Simulation summary

Task: estimate the r2SCAN meta-GGA result for NaBeMnSe3 (sodium beryllium manganese selenide) in #63.
Answer: net magnetic moment 0.00 μB per atom

Q: What does MACE-MPA-0 (machine-learned potential) give for intermetallic YNiAl5 in #123?
A: The volume is 17.3 Å³ per atom.

Task: estimate the HSE06 hybrid DFT result for a defect pair of a gallium monovacancy and zinc on the gallium site (V_Ga–Zn_Ga) in IGZO in #10 (ordered alloy structure) (remark: the host may rearrange around Zn_Ga–v_Ga(+2); Zn_Ga–v_Ga(+2) has rearranged away from the named sites; the host may rearrange around v_Ga(0); v_Ga can rearrange into a lower defect).
Answer: binding energy (positive if they attract) (Zn_Ga(+1) + v_Ga(0) + h⁺ → Zn_Ga–v_Ga(+2)) 1.82 eV

Q: What does r²SCAN+rVV10 with HSE06 band edges give for a nitrogen substitutional on selenium (N_Se) in SrCa2Se3 (strontium calcium selenide) in #164 (Wyckoff position 2d (1/3, 2/3, 0.82), most favorable growth conditions for the defect)?
A: The formation energy with Fermi level at valence band top (charge +3) is 1.85 eV, the formation energy with Fermi level at valence band top (charge +2) is 1.42 eV, the formation energy with Fermi level at valence band top (charge +1) is 1.90 eV, the formation energy with Fermi level at valence band top (charge 0) is 2.17 eV and the formation energy with Fermi level at valence band top (charge -1) is 3.21 eV.

Task: estimate the r²SCAN with spin–orbit coupling result for n-type conduction in intermetallic Pt3Ga7 in #229 (remark: The undoped crystal's own electrons and holes change the coefficient by 10 μV/K or more up to 10²¹ per cm³ at 300 K, up to 10²¹ at 600 K and up to 10²¹ at 900 K, and the second set's often at heavier doping and lower temperature too. Those values, of which some even have their sign reversed, hang on the overlap, and on giving electrons and holes the same relaxation time. HSE06 gives these bands no gap).
Answer: highest power factor over relaxation time (300 K) 0.067 ×10¹⁰ W/(m K² s), highest power factor over relaxation time (600 K) 0.033 ×10¹⁰ W/(m K² s) and highest power factor over relaxation time (900 K) 0.022 ×10¹⁰ W/(m K² s)

Task: estimate the r²SCAN+U and HSE06 result for NiGeO2 in P1.
Answer: largest longitudinal e 3.01 C/m², largest longitudinal d 41.9 pC/N, largest shear d 127 pC/N, size of hydrostatic d 90.7 pC/N, largest longitudinal g 244 mV m/N and largest thickness coupling k2 20.4 %

Task: estimate the HSE06 hybrid DFT result for As1 C1 Li2 Mn1 O7 in #11.
Answer: theoretical least direct gap 3.08 eV

Task: estimate the r2SCAN meta-GGA result for intermetallic CoNi2 in #62.
Answer: formation energy -0.01 eV per atom

Q: What does r²SCAN0 give for ordered BeS0.5Se0.5 in #115 (ε_[110] = +1.6%, uniaxial)?
A: The theoretical smallest direct gap is 4.546 eV.

Task: estimate the r2SCAN meta-GGA result for Ge2 S1 Sc6 Te3 in #12.
Answer: unscreened plasma energy of free electrons 3.23 eV, least unscreened plasma energy over polarisations 2.29 eV, lowest plasmon 16.87 eV, sunlight absorbed by an opaque piece 59 %, daylight through a 10 nm film 39 % and width of hyperbolic range 0.10 eV

Task: estimate the r2SCAN meta-GGA result for LaZrF7 in P21.
Answer: hole Frohlich coupling 24.9 and mean longitudinal polar phonon 51 meV

Task: estimate the r2SCAN meta-GGA result for Pa3Si (protactinium silicide) in #223.
Answer: shear modulus 24 GPa and Young's modulus 65 GPa

Q: What does r2SCAN meta-GGA give for intermetallic IrAuZn in #129?
A: The unscreened plasma energy of free electrons is 5.74 eV, the least unscreened plasma energy over polarisations is 3.74 eV, the plasmonic quality −ε1/ε2 at 633 nm is 0.31, the sunlight absorbed by an opaque piece is 34 %, the daylight through a 10 nm film is 18 % and the width of hyperbolic range is 0.00 eV.

Task: estimate the r2SCAN meta-GGA result for Mg3NiGa3Ge2 (magnesium nickel gallium germanide) in #189.
Answer: mean Bader basin volume (Mg) 6.2 Å³, mean Bader basin volume (Ni) 18.8 Å³, mean Bader basin volume (Ga) 18.3 Å³ and mean Bader basin volume (Ge) 29.6 Å³

Task: estimate the r²SCAN+rVV10 shifted to the HSE06 gap result for Cr1 Cs1 P2 S4 Se3 in #5.
Answer: refractive index at long wavelengths 2.35, electronic permittivity 5.53, refractive index at 589 nm 2.52, birefringence at long wavelengths 0.228, birefringence at 589 nm 0.318 and Abbe number 8.8

Task: estimate the r2SCAN meta-GGA result for melt-quenched amorphous Ti0.65Al0.35Ox (remark: a learned potential made the glass).
Answer: static dielectric constant 19.857

Task: estimate the HISS result for BaH2TeO2F4 in Pmn21.
Answer: theoretical smallest direct gap 7.229 eV
Experiment gives BaH2TeO2F4 (Pmn21) an optical gap of 5.9 eV.

Task: estimate the r2SCAN meta-GGA result for Ru-1212 (Ru-1212) in #127 (temp. 300 K) (remark: metallic, and in good metals electrons carry most of the heat; the lattice part leaves out scattering by electrons, so may be too high).
Answer: lattice thermal conductivity within one 100 nm grain (a) 3.6 W/(m K), lattice thermal conductivity within one 100 nm grain (b) 3.6 W/(m K) and lattice thermal conductivity within one 100 nm grain (c) 1.7 W/(m K)

Q: What does r2SCAN meta-GGA give for intermetallic PtZn2 in #164?
A: The lowest optical phonon at the zone centre (negative if imaginary) is 82.89 cm⁻¹.

Q: What does r2SCAN meta-GGA give for intermetallic Y2Cu3ZnAl4 in #115?
A: The unscreened plasma energy of free electrons is 5.54 eV, the least unscreened plasma energy over polarisations is 5.08 eV, the lowest plasmon is 13.97 eV, the plasmonic quality −ε1/ε2 at 633 nm is 0.49, the sunlight absorbed by an opaque piece is 37 % and the daylight through a 10 nm film is 40 %.

Q: What does DFT-LDA give for intermetallic InSn7 in #121 (remark: without LO-TO splitting)?
A: The highest zone-center phonon frequency is 141 cm⁻¹.

Task: estimate the HSE06 hybrid DFT result for an arsenic substitutional on germanium (As_Ge) in Ge1 I6 K2 O18 in #148.
Answer: transition level above valence band (+1/-1) 3.02 eV and transition level below conduction band (+1/-1) 1.51 eV

Q: What does PBE0 give for a defect pair of an oxygen monovacancy and a carbon substitutional on aluminum (V_O–C_Al) in alpha-aluminum oxide (remark: C_Al–v_O(-4) can rearrange into a lower defect; C_Al–v_O(-4) may not be converged; C_Al–v_O can rearrange into a lower defect; the host may rearrange around C_Al–v_O(-4); the host may rearrange around C_Al(-3))?
A: The binding energy (positive if they attract) (C_Al(-3) + v_O(-1) → C_Al–v_O(-4)) is 2.17 eV.

Task: estimate the r²SCAN+rVV10 result for C8H12MgN2O8 in #14.
Answer: electrons per atom (filled shells, O 2p) 4.9 and band centre from the valence band top (filled shells, O 2p) -3.46 eV